Computed values

Calculations on Cu3SiS4 (No. 121) with r2SCAN yield an average volume per atom of 17.4 A^3/atom. Calculations on CaGdCuS3 (Cmcm) with r2SCAN yield an average volume per atom of 21.0 A^3/atom. With r²SCAN+D3(BJ), we obtain for C10H6Cl2N2S2 (P-1) (at 2 GPa) an average volume per atom of 11.1 A^3/atom. In experiments on C10H6Cl2N2S2 (P-1) at ambient pressure, the volume is 12.72 Å³/atom (153 K, diffraction). With HSE06, we obtain for Au2AgIn2Sn (No. 115) an average volume per atom of 23.3 A^3/atom. Calculations on CaLaAuTe3 (No. 12) with r²SCAN+rVV10 yield an average volume per atom of 31.6 A^3/atom. Calculations on La2CoSi (No. 11) with r2SCAN yield an average volume per atom of 25.3 A^3/atom. With r2SCAN, we obtain for BiNi9TeS8 (P4/mmm) an average volume per atom of 15.1 A^3/atom. With r2SCAN, we obtain for Zr4MoAl3 (No. 123) an average volume per atom of 19.1 A^3/atom. With r2SCAN, we obtain for Nb2Fe3Ni (No. 166) an average volume per atom of 13.3 A^3/atom. Calculations on Ta2W2Mo (No. 12) with r²SCAN+SOC yield an average volume per atom of 16.6 A^3/atom. With HSE06+D3(BJ), we obtain for orthorhombic CuGeO3 (No. 51) ((001)-plane biaxial strain: -1%) (remark: not the ground state) an average volume per atom of 11.6 A^3/atom. In experiments on unstrained CuGeO3 (Pmma), the volume is 11.98 Å³/atom (diffraction). With TPSSh, we obtain for FeGe2 (P42/mnm) an average volume per atom of 15.8 A^3/atom. With r2SCAN, we obtain for BaLa3Pd (No. 221) an average volume per atom of 41.2 A^3/atom. With r2SCAN, we obtain for Al2Ge3 (No. 69) an average volume per atom of 17.5 A^3/atom. Calculations on AlGaN2 (P3m1) (3 + 3 superlattice) with r2SCAN yield an average volume per atom of 10.9 A^3/atom. With r²SCAN+rVV10, we obtain for C15H17NO5S2 (No. 4) an average volume per atom of 9.6 A^3/atom. With r2SCAN, we obtain for Sc2CoSi (No. 38) an average volume per atom of 17.4 A^3/atom. With MACE-MPA-0 (machine-learned potential), we obtain for Cs2BiOF5 (No. 107) (remark: doubtful: it relaxed to a cell whose proportions differ from the given one's by over 8%) an average volume per atom of 23.6 A^3/atom. Calculations on V2Zn5Pt (No. 21) with HSE06 yield an average volume per atom of 14.8 A^3/atom. Calculations on YScSb (I4/mmm) with r2SCAN yield an average volume per atom of 25.8 A^3/atom. Calculations on Mg14CrCu (No. 187) with r2SCAN yield an average volume per atom of 21.0 A^3/atom. With r2SCAN, we obtain for LaAg2In (No. 194) an average volume per atom of 24.1 A^3/atom. Measurements on LaAg2In (Fm-3m) find a volume of 22.90 Å³/atom (diffraction). Calculations on Zn2C (No. 164) with LDA yield an average volume per atom of 11.9 A^3/atom. Calculations on MoBr2 (No. 14) with r²SCAN+U+rVV10 yield an average volume per atom of 29.8 A^3/atom. Calculations on PtI2 (No. 148) with HSE06+D3 yield an average volume per atom of 30.6 A^3/atom. Calculations on Cu2CoCrO4 (C2/m) with PET-OMat-S (machine-learned potential) yield an average volume per atom of 10.8 A^3/atom. Calculations on SnTiO3 (No. 11) ((010)-plane biaxial strain: -1.2%) with r²SCAN+rVV10 yield an average volume per atom of 13.8 A^3/atom. Calculations on half-Heusler MgAgAs with r2SCAN yield an average volume per atom of 20.7 A^3/atom. As measured, MgAgAs (F-43m) has a volume of 20.25 Å³/atom (diffraction). Calculations on zincblende BeS (No. 216) (+1% [110] uniaxial strain) with r2SCAN yield an average volume per atom of 14.5 A^3/atom. With r2SCAN, we obtain for Ti2TaWB4 (Pmm2) an average volume per atom of 10.5 A^3/atom. Calculations on SrCaPd2Ga4 (No. 38) with r2SCAN yield an average volume per atom of 20.6 A^3/atom. With r²SCAN+U, we obtain for Fe7(AsO4)6 (No. 2) an average volume per atom of 12.3 A^3/atom. As measured, it has a volume of 12.10 Å³/atom (293 K, diffraction).